Crystal	Symmetry	System	Method	Result	expt.
monoclinic Tl2SnSeTe	P21/m	-	r2SCAN meta-GGA	density 7.029 g cm⁻³; ⟨d_NN⟩ 2.906 Å; unit-cell edge length a 9.077 Å; cell length b 4.460 Å; c-axis length 9.567 Å; β (conventional cell) 116.4 deg	-
monoclinic RbHI	C2/m	-	r²SCAN+rVV10	rubidium 4p occupation number per atom 6.0; occupied Rb 4p band center relative to the valence band maximum -9.55 eV; hydrogen 1s occupation number per atom 1.0; occupied H 1s band center relative to the valence band maximum -5.29 eV; iodine 5p occupation number per atom 5.8; occupied I 5p band center relative to the valence band maximum -0.42 eV	-
orthorhombic Rh3AgCu2Al2	Pmmm	-	r2SCAN meta-GGA	V/N 13.4 Å³ per atom	-
cubic Y6ScTe8	Fm-3m	-	r²SCAN+rVV10	NN Sc–Te separation 3.02 Å; NN Y–Te separation 3.05 Å	-
rhombohedral niobium gallium carbide	R3m	-	r2SCAN meta-GGA	niobium 4d occupation number per atom 4.1; barycentre of the filled part of the Nb 4d band referenced to the Fermi energy -3.22 eV; gallium 4s occupation number per atom 1.1; barycentre of the filled part of the Ga 4s band referenced to the Fermi energy -6.43 eV; gallium 4p occupation number per atom 2.1; barycentre of the filled part of the Ga 4p band referenced to the Fermi energy -2.98 eV	-
A15 V3Sn	Pm-3n	-	GGA-PBEsol	V/N 14.7 Å³ per atom	volume = 14.99 Å³/atom (diffraction)
BaCeCrN4	P21/m	-	r2SCAN meta-GGA	V/N 16.5 Å³ per atom	-
B32 lithium aluminide	-	holes	HSE06 + spin-orbit coupling	600 K Seebeck coefficient when doped to 1e+18 carriers per cubic centimeter -19 μV/K; 600 K Seebeck coefficient when doped to 1e+19 carriers per cubic centimeter -19 μV/K; 600 K Seebeck coefficient when doped to 1e+20 carriers per cubic centimeter -14 μV/K; 600 K Seebeck coefficient when doped to 1e+21 carriers per cubic centimeter 31 μV/K	-
rhombohedral Ga2Hf5N3	R-3m	-	r2SCAN meta-GGA	B_0 186 GPa	-
Cr3Ta7O19	Pm	-	r2SCAN meta-GGA	noncollinear (NCL) energy gain ΔE vs. the lowest collinear (CL) state 0.0 meV per magnetic atom; energy gain of noncollinear order at fixed geometry 0.0 meV per magnetic atom; energy gain of noncoplanar order over the lowest coplanar or collinear state 0.0 meV per magnetic atom; energy gain ΔE of the lowest spin order identified, collinear or noncollinear, vs. the candidate's own order 0.0 meV per magnetic atom; resultant moment per magnetic site with spin orientations relaxed 0.00 μB; net magnetization after relaxing the spin orientations 0.00 T	-
tetragonal ordered SrSe0.8S0.2	I4/mmm	holes	HSE06 + spin-orbit coupling	300 K Seebeck coefficient when doped to 1e+18 carriers per cubic centimeter 482 μV/K; 300 K Seebeck coefficient when doped to 1e+19 carriers per cubic centimeter 290 μV/K; 300 K Seebeck coefficient when doped to 1e+20 carriers per cubic centimeter 122 μV/K; 300 K Seebeck coefficient when doped to 1e+21 carriers per cubic centimeter 36 μV/K	-
wurtzite ZnO	P63mc	N on O's site next to interstitial Li	HSE06 hybrid DFT	complex binding energy (E_F = E_v + E_g/2, energy cost of separating the pair) 0.58 eV; complex binding energy (n-type limit, E_F = E_c, energy cost of separating the pair) 0.70 eV; complex binding energy (neutral pair from neutral constituents, energy cost of separating the pair) 1.84 eV	-
rhombohedral Cd2In3MnS8	R-3m	-	MGGAC	net magnetization 0.29 Bohr magnetons per atom	-
orthorhombic Mg2Zn	Pnma	-	r2SCAN meta-GGA	absorption cross section per unit volume of a small sphere in water from 400 to 700 nm 5.9 μm²/μm³; absorption cross section per unit volume of a small sphere in water from 700 to 1350 nm 1.7 μm²/μm³	-
tetragonal Tl2HgSnSe4	I-42m	-	r²SCAN+rVV10	density 7.76 g cm⁻³; formation energy with respect to competing phases -14 meV atom⁻¹; E_coh per atom 2.90 eV per atom	density = 7.7871 g/cm³ (tetragonal, X-ray density)
hexagonal ordered Mg7Sn0.5Si0.5	P-6m2	119Sn Mössbauer effect	r2SCAN meta-GGA	isomer shift (IS) at the Sn site relative to CaSnO3 or SnO2 2.26 mm/s; QS(Sn) -0.30 mm/s; EFG V_zz (Sn) 3.60 ×10²¹ V/m²; asymmetry parameter of the electric field gradient at Sn 0.00	-
SrMg2InSi	I4mm	-	r2SCAN meta-GGA	wavelength of the reflectance dip 420 nm; reflectance at the dip 46 %	-
cubic Mn2RhGe	F-43m	-	r2SCAN meta-GGA	formation energy -0.34 eV per atom	-
anosovite-type tantalum(V) nitride	-	-	r2SCAN meta-GGA	static ε_r 42.6	-
orthorhombic TaRuB	Pmma	-	r2SCAN meta-GGA	partial DOS of Ta 5d states at E_F per eV and Ta atom 0.63; partial DOS of Ru 4d states at E_F per eV and Ru atom 0.75; partial DOS of B 2p states at E_F per eV and B atom 0.11	-
tetragonal spinel cobalt manganite	-	-	r²SCAN+U	mean on-site interatomic force constant (IFC) for Co 181 N/m; mean on-site interatomic force constant (IFC) for Mn 323 N/m; mean on-site interatomic force constant (IFC) for O 207 N/m	-
cubic gold	Fm-3m	+1.2% strain applied along the [110] axis	HSE06 hybrid DFT	calculated E_gap 0.00 eV	unstrained Au (Fm-3m): band gap = 0 eV (a metal, no gap)
cubic Na4AgCu3F12	Im-3	-	r²SCAN+U	net magnetization 0.10 Bohr magnetons per atom	-
ScNiIrSi2	I-4m2	-	r2SCAN meta-GGA	modulus of the nickel nuclear quadrupole coupling e²Qq/h 2.01 MHz; highest pure quadrupole resonance frequency of nickel 1.01 MHz; EFG V_zz (Si) 1.22 ×10²¹ V/m²	-